Calculated properties

* AuBaSb (P6<sub>3</sub>/mmc, hexagonal): r2SCAN+rVV10 mass per unit volume 8.24 g cm⁻³, cohesive energy of the solid 4.01 eV per atom, N(E<sub>F</sub>) 0.03 per eV per atom
* LiCdBO3 (P-1): r2SCANh net magnetic moment μ 0.00 Bohr magnetons per atom
* MoTiGe (P3m1, trigonal): r2SCAN heat of formation 0.00 eV per atom
* BaPbTi2O6 (R3m): r2SCAN mass per unit volume 6.96 g cm⁻³, energy relative to competing phases 6 meV per atom, cohesive energy of the solid 6.08 eV per atom
* InNi<sub>2</sub>Tm<sub>4</sub>Ge<sub>4</sub> (C2/m, monoclinic): r2SCAN V/N 18.9 Å³/atom [experiment: volume = 19.06 Å³/atom (293 K, diffraction)]
* Ir/AlP(2 ML)/Si(110): LDA decimal logarithm of the density of states at the middle of the band gap 13.63 per eV and cm², ideal work of adhesion 2.27 J/m^2, pinning factor S 0.064
* SiC: 4H-SiC with 2 N and 1 H added, and 3 C removed, in charge state +1, structure 554d36: PBEsol E<sub>rel</sub> (start = 0) -2.22 eV
* Na<sub>3</sub>Ni<sub>4</sub>O<sub>10</sub> (Cm, monoclinic): r2SCAN heat of formation -1.10 eV per atom
* CdZnGa4O8 (F-43m), at 20 GPa: PBEsol (remark: without LO-TO splitting) top zone-centre optical mode 836 1/cm
* Ca2AsCl (R-3m): r2SCAN heat of formation -1.92 eV per atom
* RbF<sub>3</sub> (I4<sub>1</sub>/amd, tetragonal): r2SCAN+rVV10 net magnetic moment μ 0.00 Bohr magnetons per atom
* Al<sub>4</sub>PdLa (Pmma, orthorhombic): r2SCAN mass per unit volume 5.03 g cm⁻³, cohesive energy of the solid 4.30 eV per atom, N(E<sub>F</sub>) 0.45 per eV per atom
* zircon-type ScAsO4 (I41/amd): r2SCAN+D4 mass per unit volume 4.45 g cm⁻³
* Sn<sub>2</sub>Cs<sub>3</sub>Cl<sub>7</sub> (Fmm2, orthorhombic): r2SCAN+rVV10 mass per unit volume 3.43 g cm⁻³, energy relative to competing phases 25 meV per atom, cohesive energy of the solid 3.34 eV per atom
* KCuMnO4 (P21/m): r2SCAN+U mass per unit volume 4.01 g cm⁻³
* MnCaSi (Pnma, orthorhombic): r2SCAN V/N 20.3 Å³/atom [experiment: MnCaSi (P4/nmm): volume = 20.82 Å³/atom (diffraction)]